Q: What does DFT (r2SCAN) give for Ta5Mn24 (I-43m)?
A: The largest sphere-integrated spin magnetic moment is 3.36 μB, the splitting between spin-up and spin-down bands averaged over the top 1 eV of filled states is 0.030 eV, the splitting between spin-up and spin-down bands averaged over the bottom 1 eV of empty states is 0.029 eV, the max. current spin polarization P_max is 25 % and the energy change from the most favourable altermagnetic order to the most favourable competing order is 23 meV per magnetic atom.

Q: What does r2SCAN shifted to the HSE06 gap give for Sr3Hf2TiO9 (P-3m1, #164)?
A: The direct absorption onset at α = 1 μm⁻¹ is 4.66 eV, the calculated onset–gap separation (E_onset − E_gap) is 0.33 eV, the direct absorption onset at α = 10 μm⁻¹ is 4.95 eV, the α_dir(589 nm) is 0.00 per μm and the ideal solar cell efficiency for a 0.5 μm thick absorber with direct absorption only is 0.0 %.

Task: estimate the DFT (r2SCAN) result for HfTiGe (I4/mmm, #139).
Answer: largest sphere-integrated spin magnetic moment 0.71 μB

Task: estimate the r2SCAN+U result for CuF (Cmcm).
Answer: formation energy -1.15 eV per atom

Task: estimate the DFT (r2SCAN) result for Ag3NSeO3 (R3c) (at 300 K).
Answer: upper cut-off frequency enclosing 50% of the integrated spectral thermal conductivity κ(ω) 35 cm-1 and upper cut-off frequency enclosing 90% of the integrated spectral thermal conductivity κ(ω) 206 cm-1

Task: estimate the DFT (r2SCAN) result for Sc2NiIr (Fm-3m, #225).
Answer: lightness (L*) 68, CIELAB a* 13, b* coordinate in CIELAB colour space 8 and metric chroma C*ab 15

Task: estimate the HSE06 with spin–orbit coupling result for TeSe3O (P1, #1).
Answer: Seebeck coefficient at zero doping and T = 900 K 344 μV K⁻¹

Task: estimate the hybrid DFT (HSE06) result for HfZr2O6 (Pbca, #61).
Answer: calculated direct gap Eg^dir 5.26 eV

Q: What does DFT (PBEsol) give for ordered In0.5Ga0.125Al0.375Sb (P-4m2, #115)?
A: The lowest q = 0 optical phonon frequency ν_opt (minus sign if imaginary) is 27.61 cm-1, the average κL at 300 K is 10.58 W m-1 K-1, the lattice thermal conductivity perpendicular to the c axis at 300 K is 11.84 W m-1 K-1, the c-axis lattice thermal conductivity at 300 K is 8.059 W m-1 K-1 and the Tr(κL)/3 at 300 K with zero isotopic mass variance is 10.65 W m-1 K-1.

Task: estimate the PET-OMat-S (machine-learned potential) result for ordered Hf0.5Ti0.5Au (C2/m, #12) (+1.2% uniaxial strain along [100]).
Answer: cell volume per atom 18.4 Å3/atom

Task: estimate the hybrid DFT (HSE06) result for Cs3(B12H12)Br (R-3m, #166).
Answer: optical dielectric constant 2.83, refractive index (RI) 1.68, refractive index anisotropy (Δn) 0.002, reflectance R (hν < Eg) 0.065 and electronic polarizability 34.0 Å³ per formula unit

Task: estimate the hybrid DFT (HSE06) result for C8H20Br2CoN4O4 (P21/c).
Answer: calculated direct gap Eg^dir 4.07 eV

Q: What does r2SCAN+rVV10 give for CsSm2Ag3Te5 (Cmcm, #63)?
A: The electric field gradient Vzz at Cs is 3.84 ×10²¹ V/m², the quadrupole asymmetry parameter for cesium is 0.59, the magnitude of the Cs quadrupole coupling constant is 0.318 MHz and the highest Cs NQR frequency is 0.066 MHz.

Q: What does r2SCAN+rVV10 give for the N-terminated Ta2N(11−21) (ε-Fe2N type)/TiN(001) interface?
A: The work of separation W_sep is 1.80 J m-2, the effective work of adhesion min(W_sep, 2γ_metal) is 1.80 J m-2, the equilibrium contact angle is 89 ° and the interfacial spacing d is 1.76 Å.

Task: estimate the DFT (r2SCAN) result for a neutral copper vacancy in CuSi2P3 (Imm2, #44) (Cu-rich).
Answer: ΔEf without atomic relaxation 1.24 eV and total magnetic moment change ΔM 0.0 μB

Q: What does DFT (r2SCAN) give for Zr2AgAl2 (P4/mbm)?
A: The partial DOS of Zr 4d states at EF per eV and Zr atom is 0.55, the partial DOS of Ag 4d states at EF per eV and Ag atom is 0.056 and the partial DOS of Al 3p states at EF per eV and Al atom is 0.19.

Q: What does SOGGA11-X give for titanite-type CaGe2O5 (C2/c, #15)?
A: The calculated E_gap is 6.81 eV.

Q: What does DFT (r2SCAN) give for ZrTi2Te (Cmcm)?
A: The single-crystal elastic constant C44 is 25.6 GPa, the single-crystal elastic constant C55 is 106 GPa and the single-crystal elastic constant C66 is 32.1 GPa.

Task: estimate the r2SCAN+U shifted to the HSE06 gap result for CmVO3 (Pnma, #62).
Answer: index of refraction along a at a wavelength of 589 nm 2.49, b-axis refractive index at 589 nm 2.38 and refractive index for 589 nm light polarised parallel to the c-axis 2.52

Q: What does vdW-DF2 give for A15 Cr3Ga (Pm-3n)?
A: The formation energy is 0.10 eV per atom.
In experiments on it, the formation enthalpy is -47.2 kJ/mol (powder, 298 K, direct synthesis calorimetry).

Q: What does r2SCAN with spin–orbit coupling give for Sr6Si2NF (Fm-3m, #225) (remark: The undoped crystal's own electrons and holes change the coefficient by 10 μV/K or more up to 10¹⁹ per cm³ at 600 K and up to 10¹⁹ at 900 K, and the second set's often at heavier doping and lower temperature too. Those values hang on the gap, and on giving electrons and holes the same relaxation time. r2SCAN usually makes a gap too narrow. HSE06 gives these bands a gap of 0.38 eV)?
A: The number density of carriers of each sign without doping at 300 K is 8.6e+16 cm^-3, the number density of carriers of each sign without doping at 600 K is 2.1e+18 cm^-3 and the number density of carriers of each sign without doping at 900 K is 9.2e+18 cm^-3.

Task: estimate the r2SCAN+U result for Ba2CrSbO6 (Fm-3m, #225).
Answer: single-crystal elastic constant C11 298 GPa, single-crystal elastic constant C12 93.8 GPa and single-crystal elastic constant C44 118 GPa

Q: What does r2SCAN+rVV10 give for Hg4SiSe6 (Cc, #9)?
A: The ⟨q_Bader⟩(Hg) is 0.45 e, the ⟨q_Bader⟩(Si) is 2.28 e and the ⟨q_Bader⟩(Se) is -0.68 e.

Q: What does DFT (r2SCAN) give for AgTa3O8 (Ibam, #72)?
A: The cell volume per atom is 11.1 Å3/atom.

Task: estimate the r2SCAN+rVV10 result for amorphous Al71Nb29 oxide (remark: a learned potential made the glass; this method failed its lab check; its conductivities tend to be low).
Answer: Allen-Feldman thermal conductivity at 100 K 0.457 W m-1 K-1, Allen-Feldman thermal conductivity at 150 K 0.696 W m-1 K-1, Allen-Feldman thermal conductivity at 200 K 0.878 W m-1 K-1, Allen-Feldman thermal conductivity at 250 K 1.01 W m-1 K-1, Allen-Feldman thermal conductivity at 400 K 1.24 W m-1 K-1 and Allen-Feldman thermal conductivity at 500 K 1.32 W m-1 K-1

Q: What does DFT (r2SCAN) give for CaIrGe2Si (I4mm)?
A: The Ir 5d orbital occupancy per atom is 8.2, the DOS-weighted average of E − EF over occupied Ir 5d states is -3.28 eV, the Ge 4s orbital occupancy per atom is 1.5, the DOS-weighted average of E − EF over occupied Ge 4s states is -8.57 eV, the Ge 4p orbital occupancy per atom is 2.8 and the DOS-weighted average of E − EF over occupied Ge 4p states is -3.74 eV.

Q: What does rVV10 give for WHfS3Se (P3m1, #156)?
A: The formation energy is -1.01 eV per atom.

Task: estimate the DFT (r2SCAN) result for DyZn12 (I4/mmm, #139).
Answer: absorption cross section per particle volume (C_abs/V) for a small sphere immersed in water, 400 to 700 nm 8.0 μm²/μm³ and absorption cross section per particle volume (C_abs/V) for a small sphere immersed in water, 700 to 1350 nm 3.9 μm²/μm³

Q: What does DFT (r2SCAN) give for pyrochlore Cd2Sb2O7?
A: The average Bader volume of Cd is 14.6 Å^3, the average Bader volume of Sb is 8.7 Å^3 and the average Bader volume of O is 12.9 Å^3.

Q: What does r2SCAN+rVV10 give for Na2Y2PaS6 (C2/m)?
A: The Pa local moment is 0.90 μB.

Q: What does hybrid DFT (HSE06) give for Zn vacancy in ZnTe (F-43m)?
A: The charge-state transition level (-/2-) referenced to the VBM is 0.59 eV and the charge-state transition level (-/2-) under the CBM is 1.73 eV.

Task: estimate the r2SCAN+rVV10 result for TaMnCo2 (Fm-3m, #225).
Answer: density of states N(E) averaged over approximately EF ± 0.4 eV 0.428 states/eV per atom, spin polarization near the Fermi level 73.71 % and largest single-site spin moment (m_max) 3.618 μB